Simulation summary

With mBEEF, we obtain for rhombohedral CsSbCl6 (R-3) an atomic volume of 32.0 Å3/atom.

With SevenNet-l3i5+D3(BJ) (machine-learned potential), we obtain for orthorhombic N (Cmcm) an atomic volume of 20.1 Å3/atom.

Calculations on Ni8AgIn3 (P-6m2) with PET-OMat-S (machine-learned potential) yield an atomic volume of 13.8 Å3/atom.

With DFT (PBEsol), we obtain for orthorhombic SrO2 (Pnma) ((010) in-plane biaxial strain of +1%) an atomic volume of 17.2 Å3/atom. Measurements on unstrained SrO2 (I4/mmm) find a volume of 13.76 Å³/atom (diffraction).

With r²SCAN+rVV10, we obtain for tetragonal NiPt5Fe2 (I4/mmm) ((001) in-plane biaxial strain of -2.4%) an atomic volume of 13.7 Å3/atom.

Calculations on orthorhombic Y4PtTe3 (Cmmm) with DFT-LDA yield an atomic volume of 26.8 Å3/atom.

With r²SCAN+SOC, we obtain for Sc4As3Se (Pm-3m) an atomic volume of 20.4 Å3/atom.

With PET-MAD-S 1.6 (machine-learned potential), we obtain for monoclinic Mg2PbZnTe4 (Pm) an atomic volume of 34.3 Å3/atom.

Calculations on triclinic MgGaAt5 (P-1) with r²SCAN+rVV10 yield an atomic volume of 43.1 Å3/atom.

Calculations on triclinic Y3CuO6 (P-1) with r²SCAN+U+rVV10 yield an atomic volume of 12.8 Å3/atom.

Calculations on In2AlNSb2 (I-4m2) with r2SCAN meta-GGA yield an atomic volume of 25.7 Å3/atom.

With HISS, we obtain for tetragonal LaLuV2O8 (I-4m2) an atomic volume of 13.8 Å3/atom.

With WC, we obtain for orthorhombic Ca3SnF2 (Cmcm) ((001) in-plane biaxial strain of +1.6%) an atomic volume of 23.0 Å3/atom.

Calculations on orthorhombic Zr2AlN (Cmcm) with r2SCAN meta-GGA yield an atomic volume of 15.9 Å3/atom.

With r²SCAN+U, we obtain for MnV3O8 (Cm) an atomic volume of 11.5 Å3/atom.

With r2SCAN meta-GGA, we obtain for monoclinic K6H3ClF2 (C2/m) an atomic volume of 22.9 Å3/atom.

With r2SCAN meta-GGA, we obtain for BaPdSn3 (I4mm) an atomic volume of 27.3 Å3/atom.

With r²SCAN+D3(BJ), we obtain for orthorhombic Al2NP (Pmc21) (at 12 GPa) an atomic volume of 13.5 Å3/atom.

With r2SCAN meta-GGA, we obtain for orthorhombic Ti3Mo2Ga (Cmmm) an atomic volume of 15.8 Å3/atom.

With r2SCAN meta-GGA, we obtain for As4SiS8 (F-43m) (at 0.5 GPa) an atomic volume of 22.0 Å3/atom.

Calculations on tetragonal TaCo2Al5 (I4/mmm) (at 6 GPa) with TM yield an atomic volume of 12.9 Å3/atom.

With r2SCAN meta-GGA, we obtain for orthorhombic GaAlTe3 (Cmc21) an atomic volume of 32.2 Å3/atom.

With r²SCAN-L, we obtain for Nb8Cu2AlIn (P422) an atomic volume of 17.4 Å3/atom.

With r2SCAN meta-GGA, we obtain for tetragonal Sc2NbRu5B2 (P4/mbm) an atomic volume of 13.6 Å3/atom.

Calculations on orthorhombic Ru2ZnB2 (Cmmm) with r2SCAN meta-GGA yield an atomic volume of 10.5 Å3/atom.

With r2SCAN meta-GGA, we obtain for tetragonal Y2CoAuC (P4/mmm) an atomic volume of 18.2 Å3/atom.

Calculations on rhombohedral AgCoS2 (R-3m) with r2SCAN meta-GGA yield an atomic volume of 17.2 Å3/atom.

With r2SCAN meta-GGA, we obtain for orthorhombic NbGe2 (Fddd) an atomic volume of 16.3 Å3/atom.

Calculations on rhombohedral Rb3YCl6 (R-3) with SevenNet-0 (machine-learned potential) yield an atomic volume of 36.4 Å3/atom.

Calculations on monoclinic MnNiSi2 (P21/m) with r2SCAN meta-GGA yield an atomic volume of 12.5 Å3/atom.

Calculations on cubic SrCaPd4 (F-43m) with r2SCAN meta-GGA yield an atomic volume of 19.5 Å3/atom.

With r2SCAN meta-GGA, we obtain for monoclinic RuCo2Pt5Ni2 (P2/m) (remark: doubtful) an atomic volume of 13.5 Å3/atom.